Experimentally, CdS (wurtzite, zincblende) has an electron mass of 0.21 m_e (300 K). When CdS in R3m is calculated with GGA-PBEsol, the mean electron mass is 0.12 electron masses.
When a Ni_Ga center in CuGaTeSe in I2_12_12_1 is calculated with the study of a defect (r2SCAN+rVV10, against HSE06's band edges), the defect's formation energy in mid-gap, under the growth that favours it is 0.50 eV.
In the lab, Ti3InN (Pm-3m) shows a = 4.19 Å (powder) and a density of 6.15 g/cm³ (cubic, X-ray density). When Ti3InN in Pm-3m is calculated with r²SCAN, the lattice constant a is 4.182 Å, the density is 6.186 g/cm³, the mean distance to the nearest neighbour is 2.264 Å and the mean distance from In to its 12 nearest neighbours is 2.957 Å.
We ran r2SCAN+U on Na2CoCl6 in P2_1/c and found that its field gradient Vzz (Na) is -0.33 ×10²¹ V/m², its field gradient's asymmetry (Na) is 0.88, its quadrupole coupling size (Na) is 0.830 MHz, its highest NQR line (Na) is 0.466 MHz, its field gradient Vzz (Co) is 12.4 ×10²¹ V/m² and its field gradient's asymmetry (Co) is 0.46.
When Ga2AlNP2 in I-4m2 (ε_[001] = +3%, uniaxial) is calculated with r²SCAN, the lowest optical phonon at the zone centre (negative if imaginary) is 120.0 cm⁻¹, the mean lattice thermal conductivity at 300 K is 26.55 W/(m K), the lattice thermal conductivity across the c axis at 300 K is 28.74 W/(m K) and the mean lattice thermal conductivity at 300 K with a single isotope of each element is 27.25 W/(m K).
When UOICl in R3m is calculated with r2SCAN+rVV10, the other spins edge below the valence band top is 0.47 eV and the other spins edge above the conduction band bottom is 0.86 eV.
When hexagonal SrPd5(11-21) on top of tetragonal Sn(100) is calculated with r2SCAN+rVV10, the work of separation is 2.55 J/m², the shortest distance across is 2.57 Å and the contact potential is 0.32 eV.
When Ni2TiSiO6 in P6322 is calculated with r2SCAN+U, the largest atomic moment is 1.69 μB, the magnetisation is 0.00 T and the lead of parallel spins over the best other order is -1 meV per magnetic atom.
We ran r²SCAN on InAlPAs in Pmm2 and found that its lattice constant a is 4.080 Å, its lattice constant b is 4.094 Å, its lattice constant c is 11.60 Å, its density is 4.246 g/cm³ and its mean distance to the nearest neighbour is 2.478 Å.
When Sr10Nb5O14N5 in C2/m is calculated with r²SCAN, the net moment is 0.03 μB per atom.
We ran DD-RSH-CAM on an O_i center in CsScMo2O8 in P-3m1 and found that its transition level above valence band (+2/+1) is 1.95 eV, its transition level below conduction band (+2/+1) is 5.66 eV, its transition level above valence band (+1/0) is 3.10 eV, its transition level below conduction band (+1/0) is 4.51 eV, its transition level above valence band (0/-1) is 5.25 eV and its transition level below conduction band (0/-1) is 2.37 eV.
When Ba2NiH4 in C2/c is calculated with r²SCAN, the electron density of states mass is 1.2 m_e, the effective density of conduction states at 300 K is 3.5e+19 per cm³, the distance to the next conduction band is 0.01 eV, the hole mass is 2.7 m_e, the hole density of states mass is 3.5 m_e and the effective density of valence states at 300 K is 1.7e+20 per cm³.
When Ag3CuAl4Ge4S16 in P-4 is calculated with HSE, the calculated band gap with spin-orbit coupling is 3.26 eV, the density is 3.43 g/cm³ and the energy above competing phases is 21 meV/atom.
When NaNiAlF6 in P4_2nm is calculated with r2SCAN+U, the field gradient Vzz (Na) is -0.62 ×10²¹ V/m², the field gradient's asymmetry (Na) is 0.58, the quadrupole coupling size (Na) is 1.56 MHz, the highest NQR line (Na) is 0.821 MHz, the field gradient Vzz (Ni) is 0.66 ×10²¹ V/m² and the field gradient's asymmetry (Ni) is 0.47.
We ran r²SCAN on BaCu5In2 in Immm and found that its energy of formation is -0.01 eV per atom.
When a S_P center in Ca4AsPO in I4mm is calculated with DD-RSH-CAM, the transition level above valence band (+1/0) is 2.34 eV and the transition level below conduction band (+1/0) is 0.00 eV.
When La2Ag3 in Cmcm is calculated with r²SCAN, the mean Bader charge (La) is 1.32 e and the mean Bader charge (Ag) is -0.88 e.
When a small electron polaron in Ag2SeO3 in P2_1/c is calculated with r²SCAN (remark: no self-trapped carrier was found), the trapping energy is 0.00 eV.
We ran HSE on Ni7O8 in Fm-3m and found that its largest atomic moment is 1.68 μB, its magnetisation is 0.00 T and its lead of parallel spins over the best other order is -101 meV per magnetic atom.
When ScPd3Au3 in R-3 is calculated with r²SCAN, the states at Fermi level with spin-orbit coupling is 0.48 per eV per atom.
We ran HSE on SrH2Cl2 in C2/m and found that its calculated least direct gap is 7.39 eV and its calculated band gap with spin-orbit coupling is 7.38 eV.
We ran r²SCAN on CsNpV2O8 in C2/m and found that its effective density of valence states at 300 K is 2.4e+20 per cm³, its distance to the next valence band of its spin is 0.47 eV and its distance to the valence top of the other spin is 1.66 eV.
When RuPdP in F-43m is calculated with r²SCAN, the volume is 14.3 Å³ per atom.
We ran r²SCAN on LaAu5Ga3 in Cmcm and found that its interband ε2 (3 eV) is 13 and its interband ε2 (5 eV) is 5.4.
We ran r²SCAN on a Be_i center in monoclinic Pt3Si and found that its binding energy of one added Be atom is -0.68 eV, its volume that one added Be atom takes up is 14.5 Å³ and its change of the cell's net moment with one Be atom added is 0.00 μB.
We ran r²SCAN on SrCa(O2)(OH)2 in P2/m and found that its density is 3.17 g/cm³, its energy above competing phases is 27 meV/atom and its cohesive energy is 4.51 eV/atom.
When La3Al2Si4 in C2/m is calculated with r²SCAN, the resistivity times mean free path along worst axis is 27.0 ×10⁻¹⁶ Ω m².
When cubic antiperovskite Ca3BiN is calculated with a calculation of effective masses (r2SCAN on HSE06's structure, without spin-orbit coupling), the mean hole mass is 0.28 mₑ, the hole mass in the lightest direction is 0.28 mₑ, the hole mass in the heaviest direction is 0.28 mₑ, the density-of-states mass of the holes is 0.54 mₑ, the holes' distance to the next band at their edge is 0.00 eV and the holes' least distance to the next band, among the states near their edge is 0.00 eV.
When La2Pt3AuAl4 in P-4m2 is calculated with r²SCAN, the unscreened plasma energy of free electrons is 4.50 eV, the least unscreened plasma energy over polarisations is 2.99 eV, the lowest plasmon is 13.16 eV, the plasmonic quality −ε1/ε2 at 633 nm is 0.64, the sunlight absorbed by an opaque piece is 36 % and the daylight through a 10 nm film is 35 %.
When RbPbNbO4 in P2_1/m is calculated with r²SCAN, the energy above hull is 81 meV/atom, the cohesive energy is 5.28 eV/atom, the density is 4.82 g/cm³ and the formation energy with spin-orbit coupling is -2.191 eV/atom.
We ran r²SCAN on TaVPt2Al2 in P-4m2 (remark: doubtful: the gap is so narrow that the bands may be inverted) and found that its hole mass (harmonic mean over directions) is 0.212 m_e.
When ordered MgZr0.5Ti0.5 in P4mm is calculated with r²SCAN, the states at the Fermi level is 0.54 per eV per atom.